Compound & Space group & System & Method & Remark & Calculated VBM–CBM gap [eV] & lab value \\
\hline
alpha-SnSe & - & - & HSE06 & - & 1.11 & band gap 0.96 eV (orthorhombic alpha-SnSe, single crystal, 300 K) \\
Sr$_2$FeRuO$_6$ & P2$_1$/c & - & r2SCAN+U & - & 1.12 & - \\
YW2MoO8 & P2/c & - & HSE06 & - & 1.55 & - \\
Cs$_6$Cl$_5$F & C2/m & - & HSE06 & - & 6.26 & - \\
Sr$_2$La$_2$O$_5$ & C2/m & - & r2SCAN & - & 3.71 & - \\
Ca$_3$WO$_6$ & P2$_1$/c & +1.5% shear deformation between [100] and [010] & r2SCAN+SOC & - & 3.56 & unstrained Ca3WO6 (P21/c): band gap 3.6 eV (powder, diffuse reflectance) \\
Sr$_4$PtO$_6$ & R-3c & - & HSE06 & - & 3.96 & - \\
beta-CeZnPO & - & - & GW (G₀W₀@HSE06) & - & 1.69 & - \\
ZnBe$_2$Te$_3$ & Imm2 & - & r2SCAN+rVV10 & - & 2.23 & - \\
stannite Cu2CdGeSe4 & I-42m & -3% biaxial strain in the (100) plane & HSE06 & - & 0.90 & unstrained Cu2CdGeSe4 (α, stannite type, I-42m): band gap 1.2 eV \\
Y$_3$Ni$_3$Sb$_4$ & I-43d & - & HSE06 & - & 0.00 & - \\
SrNi2(PO4)2·2H2O & C2/m & - & HSE06 & - & 5.56 & - \\
MgMnZn & P4/nmm & - & TM & - & 0.00 & - \\
YFeCoB$_2$ & I-4m2 & - & r2SCAN & - & 0.00 & - \\
Zn$_2$V$_3$O$_8$ & R-3m & - & HSE06 & - & 2.65 & - \\
Pt2InSn & P-6m2 & - & r2SCAN & - & 0.00 & - \\
Ba$_2$PdGa & R3m & - & TM & - & 0.00 & - \\
In$_2$GaAl$_3$As$_6$ & P31m & - & GW (G₀W₀@PBEsol) & - & 1.41 & - \\
Cs$_3$SrCd$_2$F$_9$ & P-3m1 & - & r2SCAN & - & 5.15 & - \\
Zr$_2$SnS$_2$Se$_4$ & P3m1 & -2.4% [11-20] uniaxial strain & LDA & - & 0.00 & - \\
CoTeBr & R3m & - & r2SCAN+rVV10 & - & 0.95 & - \\
Al$_2$SSe$_2$ & Cc & (010)-plane biaxial strain: -1% & DD-r2SCANH & - & 4.47 & - \\
TlErS$_2$ & R-3m & - & r2SCAN+rVV10 & 4f levels left out & 1.59 & - \\
FePd$_4$Au & Pmmm & - & PBEsol & - & 0.00 & - \\